Reported measurements

[experimental] Ga3Pt5 (Cmmm, Z = 2, diffraction): unit cell volume = 235.9 Å³
[experimental] ZnTe (sphalerite, F-43m, 8 atoms per cell): unit cell volume = 227.9 Å³
[experimental] Tm3Ga5O12 (garnet, Ia-3d, 160 atoms per cell): unit cell volume = 1829 Å³
[experimental] Th2N2S (P-3m1, 5 atoms per cell, X-ray diffraction): unit cell volume = 96.27 Å³